DFT results

According to r²SCAN, Sr<sub>2</sub>EuCu<sub>2</sub>NbO<sub>8</sub> [I4/mcm] has a μ_Eu of 6.06 Bohr magnetons. According to r²SCAN, V<sub>4</sub>Fe<sub>2</sub>Si<sub>5</sub> [Ibam] (at 300 K) (remark: metallic, and in good metals electrons carry most of the heat; the lattice part leaves out scattering by electrons, so may be too high) has an a-axis lattice thermal conductivity of 8.0 W/m-K, a lattice thermal conductivity along [010] of 8.7 W/m-K and a lattice thermal conductivity along the c axis of 12 W/m-K. According to r2SCAN with spin–orbit coupling, holes in the valence band of Hg<sub>2</sub>SnSiAs<sub>4</sub> [I-4] (remark: The undoped crystal's own electrons and holes change the coefficient by 10 μV/K or more up to 10¹⁹ per cm³ at 300 K, up to 10²⁰ at 600 K and up to 10²⁰ at 900 K, and the second set's often at heavier doping and lower temperature too. Those values, of which some even have their sign reversed, hang on the gap, and on giving electrons and holes the same relaxation time. r2SCAN usually makes a gap too narrow) has a Seebeck coefficient at 900 K and a carrier concentration of 1e+18 cm⁻³ of -32 μV K⁻¹, a Seebeck coefficient at 900 K and a carrier concentration of 1e+19 cm⁻³ of 21 μV K⁻¹, a Seebeck coefficient at 900 K and a carrier concentration of 1e+20 cm⁻³ of 214 μV K⁻¹ and a Seebeck coefficient at 900 K and a carrier concentration of 1e+21 cm⁻³ of 114 μV K⁻¹. In the lab, Rb3Ti3O(PO4)3(P2O7) (Pca21) shows a = 18.297, b = 6.304, c = 14.794 Å (orthorhombic, single crystal, 296.15 K, single-crystal XRD, on the paper's own axes). According to r2SCAN+D3, Rb<sub>3</sub>Ti<sub>3</sub>O(PO<sub>4</sub>)<sub>3</sub>(P<sub>2</sub>O<sub>7</sub>) [Pca2<sub>1</sub>] has a unit-cell edge length a of 18.247 Å, a unit cell dimension b of 6.303 Å and a lattice constant c of 14.776 Å.